Simulation summary

## rhombohedral MoB2, (0001) in-plane biaxial strain of +1%
DFT (PBEsol) results
εzz (z normal to the (0001) plane): -0.489 %

## CdGa2Te4 (I-42m)
r²SCAN, of the electrons alone, at long wavelengths results
birefringence magnitude: 0.074
real part of the refractive index: 3.004
observed: CdGa2Te4 (I-4): refractive index 3 (spectroscopic ellipsometry)

## CaB2PtO6 (R-3)
HSE06@PBE results
computed band gap Eg: 3.9 eV

## omeiite (OsAs2) (Pnnm)
r2SCAN meta-GGA results
atomic volume: 17 Å^3/atom
observed: volume 16.66 Å³/atom (298 K, diffraction)

## Na2VO3 (Pnma)
r²SCAN+U results
remark: the magnetic order is undecided
maximum local magnetic moment: 0.73 μB
magnetization: 0.16 T
energy of the lowest non-ferromagnetic order relative to the ferromagnetic state: 0.0 meV per magnetic atom

## AgMn2F5 (Imm2)
r²SCAN+U results
largest altermagnetic band splitting: 0.23 eV
mean altermagnetic spin-splitting energy ⟨ΔE⟩: 0.025 eV
E(lowest non-altermagnetic order) − E(lowest altermagnetic order): 3.3 meV per magnetic atom

## Tl2HgGeTe4 (I-42m)
r²SCAN+rVV10 results
wavenumber of the softest optical phonon: 22 cm⁻¹
highest Γ-point phonon frequency including LO–TO splitting: 223 cm⁻¹

## KO3Br (R3m), at p = 3 GPa
DFT-LDA results
atomic volume: 14 Å^3/atom
observed: KO3Br (R3m) at ambient pressure: volume 16.95 Å³/atom (diffraction)